InS (Pnnm): theory against experiment

Electron mass
- calculated, PBEsol: 0.236 m_e
- calculated, PBE: 0.411 m_e
- calculated, r2SCAN, without spin-orbit coupling, over all directions: 0.39 m_e
- calculated, r2SCAN: 0.367 m_e
- calculated, HSE06: 0.453 m_e
- calculated, BLYP: 0.343 m_e
- calculated, PBEsol+D3(BJ): 0.333 m_e
- calculated, TASK: 0.541 m_e
- calculated, GLLB-SC: 0.508 m_e
- calculated, mBEEF: 0.407 m_e
- calculated, r2SCAN+D4: 0.314 m_e
- expt.: 0.4 m_e (orthorhombic)

Highest zone-center phonon (calculated without LO-TO splitting)
- calculated, PBE: 318.7 cm⁻¹
- calculated, r2SCAN+D3(BJ): 338 cm⁻¹
- calculated, r2SCAN: 338.1 cm⁻¹
- calculated, PBEsol: 317.7 cm⁻¹
- expt.: 317.6 cm⁻¹ (single crystal, 300 K, Raman scattering)

Direct gap
- calculated, GW (G0W0@r2SCAN): 2.68 eV
- calculated, PBE0: 3.15 eV
- calculated, RS-DDH: 2.49 eV
- calculated, mBJ: 2.43 eV
- calculated, DD-r2SCANH: 2.72 eV
- calculated, SCAN+rVV10: 2.05 eV
- calculated, r2SCAN: 2.12 eV
- calculated, HSE06: 2.55 eV
- calculated, PBE: 1.70 eV
- calculated, PBEsol: 1.48 eV
- calculated, GW (G0W0@PBE): 2.49 eV
- calculated, DD-RSH-CAM: 2.78 eV
- calculated, LDA: 1.58 eV
- calculated, LAK: 2.42 eV
- expt.: 2.58 eV (smallest direct gap, orthorhombic, single crystal, 10 K, optical absorption)
- expt.: 2.44 eV (smallest direct gap, single crystal, 300 K, optical measurements)

Formation energy
- calculated, r2SCAN+D4: -0.749 eV/atom
- calculated, RPA@r2SCAN: -0.739 eV/atom
- calculated, PBEsol: -0.533 eV/atom
- calculated, PBE: -0.516 eV/atom
- calculated, HSE06: -0.622 eV/atom
- calculated, r2SCAN: -0.702 eV/atom
- expt.: -33 kcal/mol, or -0.716 eV/atom (formation enthalpy, 298 K)

Heat capacity at 300 K
- calculated, PET-OMAD-S (machine-learned potential): 47 J/(K mol InS)
- calculated, r2SCAN, quasi-harmonic to first order, at constant pressure: 46.4 J/(K mol InS)
- calculated, r2SCAN: 46.36 J/(K mol InS)
- expt.: 48.1 J/(mol K) (heat capacity, 298 K)

Electron mobility at 300 K
- calculated, PBEsol on HSE06 bands + spin-orbit coupling: 97.11 cm²/(V s)
- expt.: 50 cm²/(V s) (single crystal, 295 K, Hall mobility, Hall effect)